DFT results

Within DFT-r2SCAN, tetragonal Zr4FeCo (I422, tetragonal) is found to have a maximum local magnetic moment of 1.49 μ_B, a μ_0M_s of 0.00 T and an absolute spin polarisation at the Fermi level of 0.00 %.
Within r2SCAN+SOC, LaZnBiO (P4/nmm) is found to have a r²SCAN bandgap including SOC of 0.00 eV.
Ce2CoGa9Ge2 (P4/nmm) was studied in DFT-r2SCAN, where its atomic volume equals 18.8 Å3/atom. Experimentally, it has a volume of 19.04 Å³/atom (173 K, diffraction).
CuAl2-type In2Cu (I4/mcm, tetragonal) was studied in WC, where its density of states within about 0.4 eV of the Fermi energy equals 0.366 states/eV per atom.
Within TASK, tetragonal GeTiN2O (I4mm, tetragonal) is found to have a directionally averaged hole effective mass (harmonic mean) of 0.610 m_0.
An isolated Mn impurity in tetragonal NbP (niobium phosphide) (I41md, tetragonal) was studied in DFT-r2SCAN (remark: it replaces Nb), where its enthalpy of solution at saturation equals 1.12 eV, its volume change equals -1.9 Å³ per solute atom and its magnetic moment m of the solute equals 3.3 μ_B.
Mg4CdSe5 (Cmc21) (ion: Mn2+) was studied in r2SCAN+U, scaled to measurement, where its Mn²⁺ emission energy (r2SCAN+U) equals 2.39 eV.
Within DFT-r2SCAN, monoclinic Ga3AlNAs3 (Pm, monoclinic) is found to have an atomic volume of 19.2 Å3/atom.